Simulation summary

formula & symmetry & method & result & measured \\
\hline
YbNi5 & P6/mmm & DFT-r2SCAN & energy above the hull (EAH) 0.0 meV per atom; E$_{coh}$ 4.42 eV atom⁻¹; density of states at the Fermi energy 1.52 per eV per atom; band-structure Sommerfeld coefficient γ$_{band}$ 21.48 mJ/(mol K²); crystal density 9.83 g/cm3; formation energy E$_{f}$ calculated with spin–orbit coupling (SOC) -0.220 eV atom⁻¹ & density 9.65 g/cm³ (CaCu5 type, X-ray density from lattice constants), formation enthalpy -125.4 kJ/mol \\
tetragonal BiZnAg$_{2}$ & P4/mmm, #123 & DFT-r2SCAN & energy above the hull (EAH) 140 meV per atom; E$_{coh}$ 2.26 eV atom⁻¹; density of states at the Fermi energy 0.28 per eV per atom; band-structure Sommerfeld coefficient γ$_{band}$ 2.64 mJ/(mol K²); crystal density 10.11 g/cm3; formation energy E$_{f}$ calculated with spin–orbit coupling (SOC) 0.129 eV atom⁻¹ & - \\
tetragonal InAuZrHf & P4mm, #99 & DFT-r2SCAN & energy above the hull (EAH) 84 meV per atom; E$_{coh}$ 4.90 eV atom⁻¹; density of states at the Fermi energy 0.67 per eV per atom; band-structure Sommerfeld coefficient γ$_{band}$ 6.32 mJ/(mol K²); crystal density 11.81 g/cm3; formation energy E$_{f}$ calculated with spin–orbit coupling (SOC) -0.448 eV atom⁻¹ & - \\
Sc3Cu8Ga & R3m & DFT-r2SCAN & energy above the hull (EAH) 70 meV per atom; E$_{coh}$ 4.07 eV atom⁻¹; density of states at the Fermi energy 0.56 per eV per atom; band-structure Sommerfeld coefficient γ$_{band}$ 15.7 mJ/(mol K²); crystal density 6.92 g/cm3 & - \\
YMgPdIn & F-43m & DFT-r2SCAN & energy above the hull (EAH) 118 meV per atom; E$_{coh}$ 3.68 eV atom⁻¹; density of states at the Fermi energy 0.51 per eV per atom; band-structure Sommerfeld coefficient γ$_{band}$ 4.80 mJ/(mol K²); crystal density 6.53 g/cm3 & - \\
tetragonal Ru$_{2}$MgY$_{3}$ & P4/mmm, #123 & DFT-r2SCAN & energy above the hull (EAH) 0.0 meV per atom; E$_{coh}$ 4.75 eV atom⁻¹; density of states at the Fermi energy 0.59 per eV per atom; band-structure Sommerfeld coefficient γ$_{band}$ 8.40 mJ/(mol K²); crystal density 6.04 g/cm3 & - \\
tetragonal Al$_{4}$ZnAu$_{3}$La$_{2}$ & P$\bar{4}$m2, #115 & DFT-r2SCAN & energy above the hull (EAH) 0.0 meV per atom; E$_{coh}$ 4.16 eV atom⁻¹; density of states at the Fermi energy 0.45 per eV per atom; band-structure Sommerfeld coefficient γ$_{band}$ 10.6 mJ/(mol K²); crystal density 8.40 g/cm3; formation energy E$_{f}$ calculated with spin–orbit coupling (SOC) -0.796 eV atom⁻¹ & - \\
tetragonal Pd$_{9}$Sc$_{2}$Te & P4/mmm, #123 & DFT-r2SCAN & energy above the hull (EAH) 40 meV per atom; E$_{coh}$ 4.58 eV atom⁻¹; density of states at the Fermi energy 0.54 per eV per atom; band-structure Sommerfeld coefficient γ$_{band}$ 15.1 mJ/(mol K²); crystal density 10.16 g/cm3; formation energy E$_{f}$ calculated with spin–orbit coupling (SOC) -0.637 eV atom⁻¹ & - \\
Sc6Rh5 & Immm & DFT-r2SCAN & energy above the hull (EAH) 30 meV per atom; E$_{coh}$ 5.62 eV atom⁻¹; density of states at the Fermi energy 0.48 per eV per atom; band-structure Sommerfeld coefficient γ$_{band}$ 12.3 mJ/(mol K²); crystal density 6.64 g/cm3 & - \\
monoclinic Sc$_{4}$PTeSe$_{2}$ & P2/m, #10 & DFT-r2SCAN & energy above the hull (EAH) 60 meV per atom; E$_{coh}$ 5.03 eV atom⁻¹; density of states at the Fermi energy 0.49 per eV per atom; band-structure Sommerfeld coefficient γ$_{band}$ 9.20 mJ/(mol K²); crystal density 4.84 g/cm3; formation energy E$_{f}$ calculated with spin–orbit coupling (SOC) -1.672 eV atom⁻¹ & - \\
hexagonal GaMn$_{6}$CaGe$_{5}$ & P$\bar{6}$m2, #187 & DFT-r2SCAN & energy above the hull (EAH) 69 meV per atom; E$_{coh}$ 3.60 eV atom⁻¹; density of states at the Fermi energy 0.42 per eV per atom; band-structure Sommerfeld coefficient γ$_{band}$ 12.7 mJ/(mol K²); crystal density 6.52 g/cm3 & - \\
monoclinic Pb$_{4}$BaK$_{2}$ & C2/c, #15 & DFT-r2SCAN & energy above the hull (EAH) 17 meV per atom; E$_{coh}$ 2.61 eV atom⁻¹; density of states at the Fermi energy 0.08 per eV per atom; band-structure Sommerfeld coefficient γ$_{band}$ 1.33 mJ/(mol K²); crystal density 6.49 g/cm3; formation energy E$_{f}$ calculated with spin–orbit coupling (SOC) -0.507 eV atom⁻¹ & - \\
orthorhombic GaAc$_{4}$Cl$_{5}$ & Immm, #71 & r2SCAN+rVV10 & energy above the hull (EAH) 114 meV per atom; E$_{coh}$ 4.49 eV atom⁻¹; density of states at the Fermi energy 0.42 per eV per atom; band-structure Sommerfeld coefficient γ$_{band}$ 9.8 mJ/(mol K²); crystal density 5.81 g/cm3; formation energy E$_{f}$ calculated with spin–orbit coupling (SOC) -1.982 eV atom⁻¹ & - \\
Co2SbP & Pmmn & DFT-r2SCAN & energy above the hull (EAH) 120 meV per atom; E$_{coh}$ 4.09 eV atom⁻¹; density of states at the Fermi energy 0.55 per eV per atom; band-structure Sommerfeld coefficient γ$_{band}$ 5.24 mJ/(mol K²); crystal density 8.04 g/cm3; formation energy E$_{f}$ calculated with spin–orbit coupling (SOC) -0.238 eV atom⁻¹ & - \\
Hf2Co2Ga & Immm & DFT-r2SCAN & energy above the hull (EAH) 78 meV per atom; E$_{coh}$ 5.40 eV atom⁻¹; density of states at the Fermi energy 0.57 per eV per atom; band-structure Sommerfeld coefficient γ$_{band}$ 6.70 mJ/(mol K²); crystal density 11.63 g/cm3; formation energy E$_{f}$ calculated with spin–orbit coupling (SOC) -0.398 eV atom⁻¹ & - \\
tetragonal Al$_{4}$Ir$_{3}$NiLa$_{2}$ & P$\bar{4}$m2, #115 & DFT-r2SCAN & energy above the hull (EAH) 34 meV per atom; E$_{coh}$ 5.68 eV atom⁻¹; density of states at the Fermi energy 0.57 per eV per atom; band-structure Sommerfeld coefficient γ$_{band}$ 13.5 mJ/(mol K²); crystal density 9.12 g/cm3; formation energy E$_{f}$ calculated with spin–orbit coupling (SOC) -0.842 eV atom⁻¹ & - \\
orthorhombic GaYCa & Pnma, #62 & DFT-r2SCAN & energy above the hull (EAH) 21 meV per atom; E$_{coh}$ 3.50 eV atom⁻¹; density of states at the Fermi energy 0.08 per eV per atom; band-structure Sommerfeld coefficient γ$_{band}$ 0.57 mJ/(mol K²); crystal density 4.08 g/cm3 & - \\
orthorhombic Ru$_{6}$NbTi$_{5}$ & Immm, #71 & DFT-r2SCAN & energy above the hull (EAH) 3 meV per atom; E$_{coh}$ 6.38 eV atom⁻¹; density of states at the Fermi energy 0.26 per eV per atom; band-structure Sommerfeld coefficient γ$_{band}$ 7.4 mJ/(mol K²); crystal density 8.88 g/cm3 & - \\
hexagonal Sn$_{3}$Zn$_{6}$Ca$_{2}$ & P$\bar{6}$2m, #189 & DFT-r2SCAN & energy above the hull (EAH) 70 meV per atom; E$_{coh}$ 2.35 eV atom⁻¹; density of states at the Fermi energy 0.21 per eV per atom; band-structure Sommerfeld coefficient γ$_{band}$ 5.6 mJ/(mol K²); crystal density 5.78 g/cm3; formation energy E$_{f}$ calculated with spin–orbit coupling (SOC) -0.282 eV atom⁻¹ & - \\
rhombohedral RuSr$_{3}$O$_{6}$ & R$\bar{3}$, #148 & DFT-r2SCAN & energy above the hull (EAH) 49 meV per atom; E$_{coh}$ 5.18 eV atom⁻¹; density of states at the Fermi energy 0.57 per eV per atom; band-structure Sommerfeld coefficient γ$_{band}$ 13.4 mJ/(mol K²); crystal density 4.85 g/cm3 & - \\
tetragonal PdMoZr$_{2}$ & P4/mmm, #123 & DFT-r2SCAN & energy above the hull (EAH) 0.0 meV per atom; E$_{coh}$ 5.69 eV atom⁻¹; density of states at the Fermi energy 0.61 per eV per atom; band-structure Sommerfeld coefficient γ$_{band}$ 5.72 mJ/(mol K²); crystal density 8.62 g/cm3 & - \\
Sc3Rh2Si3 & Cmcm & DFT-r2SCAN & energy above the hull (EAH) 17 meV per atom; E$_{coh}$ 5.71 eV atom⁻¹; density of states at the Fermi energy 0.45 per eV per atom; band-structure Sommerfeld coefficient γ$_{band}$ 8.40 mJ/(mol K²); crystal density 5.29 g/cm3 & - \\
tetragonal Sn$_{2}$PdIrSr & P4/nmm, #129 & DFT-r2SCAN & energy above the hull (EAH) 0.0 meV per atom; E$_{coh}$ 4.56 eV atom⁻¹; density of states at the Fermi energy 0.51 per eV per atom; band-structure Sommerfeld coefficient γ$_{band}$ 6.00 mJ/(mol K²); crystal density 9.06 g/cm3; formation energy E$_{f}$ calculated with spin–orbit coupling (SOC) -0.640 eV atom⁻¹ & - \\
orthorhombic Mo$_{5}$WV$_{2}$Nb & Cmc2$_{1}$, #36 & DFT-r2SCAN & energy above the hull (EAH) 44 meV per atom; E$_{coh}$ 5.85 eV atom⁻¹; density of states at the Fermi energy 0.54 per eV per atom; band-structure Sommerfeld coefficient γ$_{band}$ 11.43 mJ/(mol K²); crystal density 10.32 g/cm3; formation energy E$_{f}$ calculated with spin–orbit coupling (SOC) -0.076 eV atom⁻¹ & - \\
Pd6Cu5Ga & Cmmm & DFT-r2SCAN & energy above the hull (EAH) 0.0 meV per atom; E$_{coh}$ 4.19 eV atom⁻¹; density of states at the Fermi energy 0.23 per eV per atom; band-structure Sommerfeld coefficient γ$_{band}$ 6.6 mJ/(mol K²); crystal density 10.64 g/cm3 & - \\
CaIrSiN & P4/nmm & DFT-r2SCAN & energy above the hull (EAH) 0.0 meV per atom; E$_{coh}$ 5.83 eV atom⁻¹; density of states at the Fermi energy 0.14 per eV per atom; band-structure Sommerfeld coefficient γ$_{band}$ 1.28 mJ/(mol K²); crystal density 7.18 g/cm3; formation energy E$_{f}$ calculated with spin–orbit coupling (SOC) -1.159 eV atom⁻¹ & - \\
La2Ni7P4 & Pmn21 & DFT-r2SCAN & energy above the hull (EAH) 8 meV per atom; E$_{coh}$ 5.04 eV atom⁻¹; density of states at the Fermi energy 0.53 per eV per atom; band-structure Sommerfeld coefficient γ$_{band}$ 16.1 mJ/(mol K²); crystal density 7.19 g/cm3 & - \\
monoclinic AuNb$_{3}$Ti$_{6}$ & P2$_{1}$/m, #11 & DFT-r2SCAN & energy above the hull (EAH) 85 meV per atom; E$_{coh}$ 5.15 eV atom⁻¹; density of states at the Fermi energy 1.08 per eV per atom; band-structure Sommerfeld coefficient γ$_{band}$ 25.4 mJ/(mol K²); crystal density 7.30 g/cm3; formation energy E$_{f}$ calculated with spin–orbit coupling (SOC) -0.081 eV atom⁻¹ & - \\
orthorhombic Ru$_{2}$NiSc$_{6}$ & Fmmm, #69 & DFT-r2SCAN & energy above the hull (EAH) 38 meV per atom; E$_{coh}$ 5.01 eV atom⁻¹; density of states at the Fermi energy 0.38 per eV per atom; band-structure Sommerfeld coefficient γ$_{band}$ 8.01 mJ/(mol K²); crystal density 4.99 g/cm3 & - \\
trigonal ZnPd$_{2}$Sr$_{6}$ & P$\bar{3}$1m, #162 & DFT-r2SCAN & energy above the hull (EAH) 53 meV per atom; E$_{coh}$ 2.59 eV atom⁻¹; density of states at the Fermi energy 0.38 per eV per atom; band-structure Sommerfeld coefficient γ$_{band}$ 8.10 mJ/(mol K²); crystal density 3.65 g/cm3 & - \\
tetragonal Al$_{5}$ScY$_{4}$ & P4/mmm, #123 & DFT-r2SCAN & energy above the hull (EAH) 43 meV per atom; E$_{coh}$ 4.29 eV atom⁻¹; density of states at the Fermi energy 0.34 per eV per atom; band-structure Sommerfeld coefficient γ$_{band}$ 8.0 mJ/(mol K²); crystal density 3.95 g/cm3 & - \\
monoclinic Al$_{7}$Pt$_{4}$Mg$_{3}$ & C2/m, #12 & DFT-r2SCAN & energy above the hull (EAH) 103 meV per atom; E$_{coh}$ 4.53 eV atom⁻¹; density of states at the Fermi energy 0.32 per eV per atom; band-structure Sommerfeld coefficient γ$_{band}$ 10.5 mJ/(mol K²); crystal density 7.29 g/cm3; formation energy E$_{f}$ calculated with spin–orbit coupling (SOC) -0.736 eV atom⁻¹ & - \\